Ga6NiY (space group P4/mmm, no. 123) by r²SCAN → reflectance (450 nm) 60 %, reflectance (550 nm) 61 %, reflectance (633 nm) 57 %, reflectance (650 nm) 58 %
TaC (space group P-62m, no. 189), -2% biaxial strain in the (10-10) plane by r²SCAN → volume 12.0 Å³/atom; vs lab value: unstrained TaC (Fm-3m): volume = 11.04 Å³/atom (diffraction)
K3BAsP (space group Cc, no. 9) by vdW-DF → volume 31.4 Å³/atom
PbTe1−xSex (x = 0.743) (space group Fm-3m, no. 225), disordered solid solution by r2SCAN+rVV10 → energy of formation -0.61 eV/atom